First-principles data

ScRu2Ge2 (I4/mmm) by r2SCAN -> calculated band gap 0.00 eV
Sc$_{12}$Co$_5$Zn (Immm, No. 71) by r2SCAN -> calculated band gap 0.00 eV
InAl$_4$AsSb$_4$ (R3m, No. 160), ε_[11-20] = -1.5%, uniaxial by PBEsol+D3(BJ) -> calculated band gap 0.00 eV
Na$_2$Zn$_2$TeO$_6$ (C2/m, No. 12) by HSE06 -> calculated band gap 3.89 eV
orthoferrite SmFeO3 (Pnma) by RPBE (remark: 4f levels left out) -> calculated band gap 0.77 eV [observed: optical gap = 2.06 eV]
Ni$_2$TeSe (Cm, No. 8) by HSE06 -> calculated band gap 0.00 eV
Rb$_3$AgPd$_2$F$_9$ (P-3m1, No. 164) by HSE06 -> calculated band gap 0.00 eV
WC-type MoP, biaxially strained by -1.5% in the (11-20) plane by rSCAN -> calculated band gap 0.00 eV [observed: unstrained MoP (P-6m2): band gap = 0 eV (a metal, no gap)]